DFT results

Crystal	Symmetry	System	lab value	Functional	Remark	Result
InF3 (indium fluoride)	Cmcm	-	InF3 (R-3c): cohesive energy = 4.31 eV per atom (heats of formation); InF3 (hexagonal, R-3c): density = 4.39 g/cm³ (298 K)	DFT-r2SCAN	-	distance to the convex hull 12 meV per atom; cohesive energy per atom 4.05 eV per atom; calculated density 3.98 g/cc
AuGeLi2	F-43m	neutral Li antisite on the Au site, supercell size: 32 atoms	-	PBEsol+D3	-	D(E) averaged from about 0.4 eV below to about 0.4 eV above EF 0.253 states/eV per atom
Zr6CBi	R-3	-	-	DFT-r2SCAN	-	G 56.4 GPa; elastic modulus 144 GPa; Poisson coefficient 0.28; calculated density 7.44 g/cc; bulk modulus 109 GPa; elastic anisotropy (universal index) 0.12
InGa6As3Sb4	R3m	-2% biaxial strain in the (0001) plane	-	DFT-r2SCAN	-	strain energy Es 9.238 meV per atom; average in-plane normal stress (+ tensile, − compressive) -2.735 GPa
β-potassium carbonate	-	Cl incorporated on the O sublattice, 8f site, fractional coordinates 0.17, 0.4, 0.69	-	r2SCAN with HSE06 band edges	-	zero-phonon line energy E_ZPL for capture of an electron by the defect with charge +1 3.08 eV; classical barrier for nonradiative electron capture in the +1 charge state 0.00 eV
Cu2Sn3Sr2	Cmcm	-	-	DFT-r2SCAN	-	mean interband ε″ (800–2500 nm) 16
Lu2Mo3O12 (lutetium molybdate)	C2/c	-	-	DFT-r2SCAN	-	number of 5d electrons per lutetium atom in filled states 1.1; band center ε_5d − E_VBM of occupied Lu states -3.05 eV; number of 4f electrons per lutetium atom in filled states 14; band center ε_4f − E_VBM of occupied Lu states -1.73 eV; number of 4d electrons per molybdenum atom in filled states 3.4; band center ε_4d − E_VBM of occupied Mo states -3.95 eV
Cu3S3TeV	R3m	electron transport	-	r2SCAN + SOC	The undoped crystal's own electrons and holes change the coefficient by 10 μV/K or more up to 10¹⁸ per cm³ at 600 K and up to 10¹⁹ at 900 K, and the second set's often at heavier doping and lower temperature too. Those values, of which some even have their sign reversed, hang on the gap, and on giving electrons and holes the same relaxation time. r2SCAN usually makes a gap too narrow. HSE06 gives these bands a gap of 1.56 eV	maximum power factor per unit relaxation time (PF/τ) at room temperature 15 ×10¹⁰ W/(m K² s); maximum power factor per unit relaxation time (PF/τ) at 600 K 25 ×10¹⁰ W/(m K² s); maximum power factor per unit relaxation time (PF/τ) at 900 K 30 ×10¹⁰ W/(m K² s)
Co4Fe3Pd	Pm	-	-	DFT-PBEsol	-	computed Eg 0.0 eV
CdCl4Li2	Imma	-	-	r2SCAN + SOC	-	r²SCAN energy gap with spin-orbit interaction 4.39 eV
Ag2BaSn2	I4/mmm	isolated Si solute atom	-	DFT-r2SCAN	it replaces Sn; with a chemical potential of -0.35 eV for the replaced atom	E_sol relative to the pure solute element 0.09 eV
FeNiPtV	P4/mmm	superlattice period 1 + 1	-	DFT-PBEsol	doubtful	calculated density 12.17 g/cc; average nearest-neighbor distance 2.527 Å; lattice constant a 3.685 Å; c lattice constant 7.246 Å; average distance d_avg from Pt to the 12 nearest atoms 2.648 Å; average distance d_avg from Ni to the 12 nearest atoms 2.537 Å
PtRh2V3	P4/mmm	(110) face, film 7.6 angstroms in thickness	-	DFT-r2SCAN	-	surface energy γ 2.8 J/m^2
Cr2RuV	F-43m	-	-	DFT-r2SCAN	-	mean V spin moment together with the spin it induces in its surroundings 0.93 μ_B
Ca2MgO6Ru	P2_1/c	-	-	DFT-r2SCAN	-	average phonon frequency of the Ca atoms 197 cm⁻¹; average phonon frequency of the Mg atoms 330 cm⁻¹; average phonon frequency of the Ru atoms 273 cm⁻¹; average phonon frequency of the O atoms 411 cm⁻¹
O4Sc2Zn	R3m	-	-	DFT-PBEsol	-	lowest Γ-point phonon frequency excluding acoustic modes (imaginary reported as negative) 91.86 cm⁻¹; one-third of the trace of the high-frequency dielectric tensor 4.550; κl,avg (300 K) 6.721 W m-1 K-1; κL perpendicular to c at room temperature 7.451 W m-1 K-1; κph ∥ c at room temperature 5.260 W m-1 K-1; average lattice thermal conductivity of the isotopically pure crystal at room temperature 6.777 W m-1 K-1
NaV2O5	Pmmn	-	volume = 12.12 Å³/atom (diffraction)	r2SCAN+U	-	V/N 12 Å³/atom
CsS2Sc	R3m	(11-20) face, film 17.2 angstroms in thickness	-	PET-OMat-S (machine-learned potential)	-	surface energy γ 0.3 J/m^2
Ga2ORuS2	Pc	-	-	r2SCAN+rVV10	-	calculated density 5.29 g/cc; energy above the lowest-energy combination of other phases 173 meV per atom; cohesive energy per atom 4.54 eV per atom
C10H12CdN10O4S2	P2_1/c	-	-	r2SCAN + SOC	-	r²SCAN energy gap with spin-orbit interaction 4.01 eV
K2Li2PtO4	C2/m	-0.5% uniaxial strain along [001]	-	MACE-MPA-0 (machine-learned potential)	without LO-TO splitting	highest optical phonon frequency at Γ 648 cm⁻¹
AlPdTi4	P4/mmm	-	-	DFT-r2SCAN	-	ρλ along the worst axis 26.9 ×10⁻¹⁶ Ω m²
LiCrV(PO4)2F2	P1	-	-	r2SCAN+U	-	electron band mass 5.40 m0
BiSb2Sn	P4/mmm	-	-	r2SCAN+rVV10	-	ħω_p 8.46 eV; RMS Fermi velocity 14.2 ×10⁵ m/s; product of resistivity and mean free path 10.2 ×10⁻¹⁶ Ω m²; lowest plasma frequency ωp 8.20 eV; highest plasma frequency ωp in any direction 8.59 eV; ρλ product along the best axis 9.97 ×10⁻¹⁶ Ω m²